DFT results

- AgBiGe3Te5 (R3m): DFT-HSE06 calculated least direct gap 1.10 eV
- Sr2AgZn2P3 (P63/mmc): DFT-HSE06 calculated least direct gap 0.23 eV
- IrAsTe (Pca2₁): DFT-HSE06 calculated least direct gap 1.89 eV
- Ca₂BeF₆ (C2/c): DFT-HSE06 calculated least direct gap 10.07 eV
- LiAlS₂ (lithium aluminum disulfide) (P4̄m2): HSEsol calculated least direct gap 4.26 eV, density 2.13 g/cm³
- K2NbO3(OH) (Cm): DFT-HSE06 calculated least direct gap 3.82 eV
- Ba₅Nb₂O₁₀ (C2): DFT-r2SCAN calculated least direct gap 3.12 eV
- Rb₂NaVO₄ (Cmc2₁): DFT-HSE06 calculated least direct gap 5.44 eV
- Pr2CuGaO6 (P21/c): DFT-HSE06 (remark: 4f levels left out) calculated least direct gap 2.16 eV
- Be₂B₂PN₅ (C2): DFT-HSE06 calculated least direct gap 5.23 eV
- Cs₂Na₂TiTe₄ (C222): DFT-HSE06 calculated least direct gap 2.12 eV
- SrZrN₂ (R3̄m): DFT-HSE06 calculated least direct gap 1.73 eV
- sulvanite-type Cu₃NbTe₄: DFT-HSE06 calculated least direct gap 2.03 eV
- Tl3CdF5 (C2/m): DFT-HSE06 calculated least direct gap 3.81 eV
- TlCuF₆ (P1̄): DFT-r2SCAN calculated least direct gap 1.37 eV
- WICl₂ (Ama2): r2SCAN+U calculated least direct gap 3.02 eV
- KAg2NbSe4 (Ama2): DFT-HSE06 calculated least direct gap 2.16 eV
- Al3(BO3)2F3 (R32): DFT-HSE06 calculated least direct gap 7.69 eV
- monoclinic Cu₂SiS₃: DFT-HSE06 calculated least direct gap 2.52 eV, density 3.90 g/cm³, energy above competing phases -32 meV/atom [experiment: band gap 2.56 eV (powder), density 3.63 g/cm³ (low-temperature)]
- Rb₄BeP₂ (R3̄m): DFT-HSE06 calculated least direct gap 1.84 eV
- LiAlSiSe4 (I222): DFT-HSE06 calculated least direct gap 3.57 eV
- RaCO3 (P63mc): DFT-HSE06 calculated least direct gap 5.82 eV, density 5.72 g/cm³
- Pb₂FeOsO₆ (R3): r2SCAN+rVV10 calculated least direct gap 0.87 eV
- LiCaC₂N (P1): DFT-PBEsol calculated least direct gap 2.42 eV
- Cs2ThI3Cl3 (P1): DFT-HSE06 calculated least direct gap 4.47 eV
- KCuZnS₂ (I4̄m2): DFT-HSE06 calculated least direct gap 2.51 eV
- PrP₅ (praseodymium pentaphosphide) (P2₁/m): DFT-HSE06 (remark: 4f levels left out) calculated least direct gap 1.43 eV
- CoThI₆ (P3̄1c): r2SCAN+U calculated least direct gap 2.30 eV
- CsAuBr₂ (I4/mcm): DFT-HSE06 calculated least direct gap 4.61 eV
- CsLiWO₄ (caesium lithium tungstate) (P2/c): DFT-HSE06 calculated least direct gap 5.25 eV
- YBi₂O₄I (P4/mmm): DFT-HSE06 calculated least direct gap 2.81 eV
- Sr₂(BH₄)I₃ (P3m1): DFT-HSE06 calculated least direct gap 4.46 eV